RPA@r²SCAN run on Cu2TlRbH4 (F-43m) finished: formation energy = 0.08 eV/atom
HSEsol run on Sc4Mn2Fe2Si3Ge (Pm), 2 + 2 superlattice finished: theoretical band gap = 0.00 eV
r2SCAN run on InRhCa (Pnma) finished: theoretical band gap = 0.00 eV
PBEsol run on Cu3GeN (Pm-3m) (remark: without LO-TO splitting) finished: highest zone-center phonon frequency = 479 cm-1
r²SCAN+rVV10 run on VO5As (P21/c), at 600 K finished: frequency below which heat is carried (50%) = 70 cm-1, frequency below which heat is carried (90%) = 303 cm-1
revTPSS run on monoclinic CuO (C2/c) finished: theoretical band gap = 0.00 eV
PET-OMAD-S (machine-learned potential) run on BiScO4 (Cmmm) finished: bulk modulus = 153 GPa
r2SCAN run on ordered Sn0.25Si0.75 (R3m), on the lattice of GeSi3 (remark: without LO-TO splitting) finished: highest zone-center phonon frequency = 545 cm-1
r2SCAN run on Al2Pd5 (P-1), neutral Vac_Al, 28-atom cell finished: density of states within about 0.4 eV of the Fermi level = 0.398 states/eV per atom
r2SCAN run on In2AgLa (Cmcm) finished: electrons per atom (filled shells, La 5d) = 2.0, band centre from the Fermi level (filled shells, La 5d) = -1.85 eV, electrons per atom (filled shells, La 4f) = 0.1, band centre from the Fermi level (filled shells, La 4f) = -1.30 eV, electrons per atom (filled shells, Ag 4d) = 9.7, band centre from the Fermi level (filled shells, Ag 4d) = -5.22 eV
r²SCAN+U+rVV10 run on VFr3Br6 (R-3c) finished: site moments (V) = 1.86 μB
r2SCAN run on Rb2W2O7 (P21/c) finished: mean Bader basin volume (Rb) = 24.6 Å³, mean Bader basin volume (W) = 9.1 Å³, mean Bader basin volume (O) = 14.7 Å³
r2SCAN run on ordered GaSe0.25S0.75 (R3m) finished: volume = 23.4 Å³/atom
r2SCAN run on HgZr (P4/mmm) finished: states at Fermi level with spin-orbit coupling = 0.56 per eV per atom
PBEsol run on La4GeSe3 (I4/mmm) finished: shear modulus = 39 GPa, Young's modulus = 99 GPa
r2SCAN run on RhTi2 (I4/mmm) finished: rms displacement along one axis at 0 K (Ti) = 0.040 Å, rms displacement along one axis at 0 K (Rh) = 0.034 Å
r2SCAN run on TiYC2 (P63/mmc) finished: reflectance (450 nm) = 27 %, reflectance (550 nm) = 30 %, reflectance (633 nm) = 34 %, reflectance (650 nm) = 36 %
r2SCAN run on Sr3RuC3N3 (P63/m) finished: elastic constant (C11) = 92.8 GPa, elastic constant (C12) = 74.8 GPa, elastic constant (C13) = 24.5 GPa, elastic constant (C33) = 126 GPa, elastic constant (C44) = 13.3 GPa
r2SCAN run on 3C-Ag, neutral Vac_Ag, Ag-rich finished: formation energy = 0.85 eV; vs expt.: Ag (fcc, Fm-3m): vacancy formation energy = 1.1 eV
r²SCAN+rVV10 run on AlInP2S8 (P222) finished: quadrupole coupling size (Al) = 4.43 MHz, highest NQR line (Al) = 1.22 MHz
r2SCAN run on Zr2Ba5N6 (P-1) finished: elastic constant (C11) = 105 GPa, elastic constant (C12) = 38.7 GPa, elastic constant (C13) = 40.2 GPa, elastic constant (C22) = 114 GPa, elastic constant (C23) = 39.5 GPa, elastic constant (C33) = 87.5 GPa
HSE06 run on V2MgO6 (C2/m) finished: volume = 13.2 Å³/atom; vs expt.: volume = 11.28 Å³/atom (diffraction)
r²SCAN+U run on Na3Fe(SO4)3 (R-3) finished: electrons per atom (filled shells, Fe 3d) = 5.6, band centre from the valence band top (filled shells, Fe 3d) = -5.89 eV, electrons per atom (filled shells, S 3p) = 1.2, band centre from the valence band top (filled shells, S 3p) = -6.08 eV, electrons per atom (filled shells, O 2p) = 4.9, band centre from the valence band top (filled shells, O 2p) = -2.87 eV
r²SCAN with HSE06 band edges run on MgCd2S3 (Imm2), Cd on Mg's site, in the growth that favours it most finished: formation energy with Fermi level at valence band top (charge +2) = 0.36 eV, formation energy with Fermi level at valence band top (charge 0) = 0.00 eV